PtPd2Cu (P4/mmm)
functional: r²SCAN
heat of formation: -0.1 eV per atom

InBP2 (P3m1)
functional: SCAN+rVV10
DOS near EF (about ±0.2 eV): 0.099 states/eV per atom

Au7Ni2In2 (C2/m), same cell size and shape as Au7Ag2In2
functional: LDA
DOS near EF (about ±0.4 eV): 0.793 states/eV per atom
spin polarization around the Fermi energy: -38.97 %
largest local magnetic moment (spin contribution): 0.469 μ_B

MgGa2SnN4 (Pmm2), -3.6% uniaxial strain parallel to [010]
functional: PBEsol
mean atomic volume: 12 Å3/atom

Fe9ZnGe2 (P-3m1)
functional: r²SCAN
heat of formation: 0.0 eV per atom

C20H8S2 (P21/c), at p = 6 GPa
functional: r2SCAN+D3(BJ)
mean atomic volume: 9 Å3/atom
experiment: C20H8S2 (P21/c) at ambient pressure: volume = 10.75 Å³/atom (173 K, diffraction)

Pt (100) (Fm-3m) grown on Ca4P2O (001) (I4/mmm)
functional: r2SCAN+rVV10
remark: this method failed a lab check: work of separation
work of interfacial separation: 2.44 J m⁻²

mawbyite (PbFe2(AsO4)2(OH)2)
functional: r2SCAN+U
mh* at 13° from [101]: 1.1 m₀
b-axis hole mass mh,b: 1.6 m₀
mh* at 2° from [10−1]: 5.1 m₀

BiAlO3 (Pmc21), positive charge carriers (holes)
functional: HSE06 + SOC
Seebeck coefficient (1e+18 cm⁻³ doping, 600 K): 557 uV/K
Seebeck coefficient (1e+19 cm⁻³ doping, 600 K): 361 uV/K
Seebeck coefficient (1e+20 cm⁻³ doping, 600 K): 183 uV/K
Seebeck coefficient (1e+21 cm⁻³ doping, 600 K): 109 uV/K

Rb2MnU2S6 (C2/m)
functional: r2SCAN+rVV10
magnitude of the Mn quadrupole coupling constant: 12.7 MHz
Mn NQR frequency ν_NQR (highest line): 3.40 MHz

HfRhSi2 (Pnma)
functional: r²SCAN
real part of the dielectric constant at a wavelength of 633 nm: 20
ε2 at 633 nm: 18

(001) MgZr2Ti surface (P4/mmm), terminated by Zr over Ti
functional: r²SCAN
workfunction: 3.9 eV

Sr11AlSb9 (Iba2), 121Sb Mössbauer spectrum
functional: r2SCAN+rVV10
mean isomer shift δ with respect to InSb: 1.00 mm/s

Bi6O7Cl3F (Pnma)
functional: r2SCAN shifted to the HSE06 gap + SOC
direct absorption onset at α = 1 μm⁻¹: 3.68 eV
computed excess of the optical onset over the energy gap: 0.26 eV
direct absorption onset at α = 10 μm⁻¹: 4.14 eV
α_direct at λ = 589 nm: 0.00 per μm
photovoltaic efficiency limit of a 0.5 μm film from direct optical transitions: 0.7 %

UO2 (Fm-3m)
functional: r2SCAN+rVV10
local spin moment on U: 1.65 μ_B
experiment: ordered moment = 1.82 μB (for U, neutron diffraction)

CaAu2In (Fm-3m)
functional: r²SCAN
modulus of rigidity: 18.9 GPa
Young's modulus E: 52.1 GPa
Poisson coefficient: 0.38
mass density: 10.7 g cm⁻³
bulk modulus (K): 72.1 GPa
universal anisotropy: 0.25

HfTi2Ni (P4/mmm)
functional: r²SCAN
Hf-site Vzz: 1.73 ×10²¹ V/m²
EFG asymmetry (Hf): 0.00
magnitude of the Hf quadrupole coupling constant: 141 MHz
Hf NQR frequency ν_NQR (highest line): 30.2 MHz
Ti-site Vzz: 1.63 ×10²¹ V/m²
EFG asymmetry (Ti): 0.00

SrY3In4 (P4/mmm)
functional: r²SCAN
Sr-site Vzz: -0.11 ×10²¹ V/m²
EFG asymmetry (Sr): 0.00
magnitude of the Sr quadrupole coupling constant: 0.815 MHz
Sr NQR frequency ν_NQR (highest line): 0.136 MHz
In-site Vzz: -0.98 ×10²¹ V/m²
EFG asymmetry (In): 0.89

Ga2In2BN5 (Imm2)
functional: MACE-MPA-0 (machine-learned potential)
lowest ω_opt(Γ) (< 0 if imaginary): -299.8 cm-1

LuInO3 (P63cm)
functional: r²SCAN
maximum longitudinal piezoelectric stress coefficient: 0.09 C/m2
longitudinal d_max: 0.2 pC/N
largest shear piezoelectric strain coefficient: 0.2 pC/N
hydrostatic piezoelectric strain coefficient (magnitude): 0.4 pC/N
maximum longitudinal g coefficient: 2.1 mV m/N
maximum thickness-mode electromechanical coupling coefficient k_t²: 0.0 %

Pt4Sn (Imma)
functional: PBEsol
DOS near EF (about ±0.2 eV): 0.661 states/eV per atom

In4As3Se (I-42m)
functional: r2SCAN+rVV10
heat of formation: -0.3 eV per atom

Ba6HfO8 (Fm-3m)
functional: SevenNet-0 (machine-learned potential)
remark: without LO-TO splitting
maximum zone-center phonon frequency (no LO-TO splitting): 536 cm-1

Y4GeCBi (Cmcm)
functional: r²SCAN
L* value: 70
CIELAB red-green coordinate a*: -2
CIELAB yellow-blue coordinate b*: 2
metric chroma C*ab: 3